AlSeCl7 (P1, #1); diffusion Monte Carlo on cohesion (with LDA's fixed nodes, against r2SCAN+rVV10); correction by diffusion Monte Carlo to the cohesive energy -0.10 eV per atom
ThCu2Bi2 (P-3m1); r²SCAN; formation energy -0.20 eV/atom
Ta3Ca4NaS12 (I-42d, #122); r²SCAN; volume 26.9 Å³/atom
Au3Si (Pnma, #62); r²SCAN; net magnetic moment 0.00 μB/atom
MnMgO3 (R-3, #148); r2SCAN+U; volume 9.7 Å³/atom
VMgAgO4 (Cmcm, #63); r2SCAN+rVV10; net magnetic moment 0.00 μB/atom
ZnFeMn2C (P4/mmm, #123), double counting: fixed, kelvin: 600; PBEsol+DMFT at 600 K with a fixed double counting, paramagnetic; paramagnet's gap by DMFT 0.0 eV; paramagnet's largest lasting local moment along one axis by DMFT 2.7 μB; largest instantaneous local moment along one axis by DMFT 3.09 μB
Au2HgSe2 (C2/m, #12); HSE06+D3; computed least direct gap 1.41 eV; density 10.42 g/cm³; energy above competing phases 39 meV/atom
CaScSiH (P-6m2); PBEsol; formation energy -0.48 eV/atom
GaAl2P2As (I-4m2); PBE; volume 21.9 Å³/atom
LaKS2 (R-3m, #166); rSCAN; computed smallest direct gap 3.246 eV
HoB2 (P6/mmm); r²SCAN; phonon-limited resistivity at 300 K 14.1 μΩ cm
ZnLi4P2 (R3m, #160); a calculation of effective masses (r2SCAN on HSE06's structure, without spin-orbit coupling); mean hole mass in r2SCAN 0.43 mₑ; density-of-states mass of the electrons 0.85 mₑ; electron mass in the lightest direction 0.37 mₑ; electron mass in the heaviest direction 0.47 mₑ; electrons' distance to the next band at their edge 1.73 eV; density-of-states mass of the holes 0.85 mₑ
CuIr (P4/mmm, #123); PBE; resistivity times mean free path, ρλ (mean over directions) 4.518 10⁻¹⁶ Ω m²; resistivity times mean free path, ρλ (in the basal plane) 4.071 10⁻¹⁶ Ω m²; resistivity times mean free path, ρλ (along c) 5.789 10⁻¹⁶ Ω m²; Poisson's ratio (Hill average) 0.356; longitudinal speed of sound in a polycrystal 4.527 km/s; transverse speed of sound in a polycrystal 2.138 km/s
half-Heusler CoTiSb, +2.4% biaxial strain in the (001) plane; WC; volume 17.0 Å³/atom
SrSbSe2I (Pnma); r²SCAN; net magnetic moment 0.00 μB/atom
Rb3B2Cl9 (P-1, #2); r2SCAN+rVV10; net magnetic moment 0.00 μB/atom
LiAlH4 (P-42c); r²SCAN; density 0.74 g/cm³; cohesive energy 2.58 eV/atom; vs experiment: LiAlH4 (P21/c): cohesive energy = 1472.7 kJ/mol (298 K); LiAlH4 (monoclinic, P21/c): density = 0.917 g/cm³
YSe2 (P4/nmm, #129); PBEsol, harmonic; lowest optical phonon at Γ (negative if imaginary) by PBEsol 84 cm⁻¹; highest phonon at Γ without the LO shift by PBEsol 216 cm⁻¹; lowest phonon among the waves that double the cell (negative if imaginary) by PBEsol -61 cm⁻¹; most imaginary phonon (negative, or 0 if there is none) by PBEsol -61 cm⁻¹; top of the phonon spectrum by PBEsol 216 cm⁻¹
Rh2PS3 (P21, #4); PBE; net magnetic moment 0.00 μB/atom
CaSi2Ge2 (P-3m1); PBEsol; resistivity times mean free path, ρλ (along c) 30.52 10⁻¹⁶ Ω m²
NaGeCl3 (R-3); r2SCAN+rVV10; formation energy -1.40 eV/atom
double perovskite BiKCs2F6; r2SCAN+rVV10; highest vibration at Γ, without the longitudinal shift 478 cm⁻¹
PdSe (P63/mmc, #194); PBEsol; volume 17.8 Å³/atom; vs experiment: PdSe (P42/mbc): volume = 19.50 Å³/atom (153 K, diffraction)